DFT results

* cubic potassium tin trichloride: HSEsol volume 33.1 A^3/atom
* rhombohedral Tl2ThCl6 (R-3): HSE06 calculated Eg^dir 5.17 eV
* orthorhombic RbFePdF6 (Pmmm): r2SCAN+U D_calc 4.29 g/cc, energy above the convex hull of competing phases 35 meV atom⁻¹
* cubic Cs2LiAlCl6 (Fm-3m): r2SCAN+rVV10 D_calc 3.41 g/cc, energy above the convex hull of competing phases 10 meV atom⁻¹, atomization energy per atom 3.65 eV per atom
* HCN (Imm2): optB86b-vdW volume 13.0 A^3/atom
* rutile TaO2 (P42/mnm): r2SCAN, from the optical spectrum plasma frequency ωp of the free electrons 4.92 eV
* body-centered cubic metallic silver: PBE volume 18.2 A^3/atom [measured: Ag (Fm-3m): volume = 17.05 Å³/atom (293 K, diffraction)]
* hexagonal Y(CO3)Cl (P-6m2): r2SCAN volume 18.1 A^3/atom
* zincblende boron monophosphide (F-43m), under biaxial strain of +0.75% in the (110) plane: PBEsol calculated Eg (direct) 3.216 eV [measured: BP (F-43m): smallest direct gap = 4.25 eV (film, photo- and electroreflectance)]
* monoclinic silicon(IV) oxide (C2/c), -1.5% strain applied along the [010] axis: PBEsol+D3(BJ) (remark: doubtful) hole conductivity effective mass (directional harmonic mean) 2.546 m_e
* rhombohedral Ca2PI (R-3m): PBEsol bulk elastic modulus 37 GPa
* tetragonal LaRuGe (P4/nmm): PBEsol volume 21.4 A^3/atom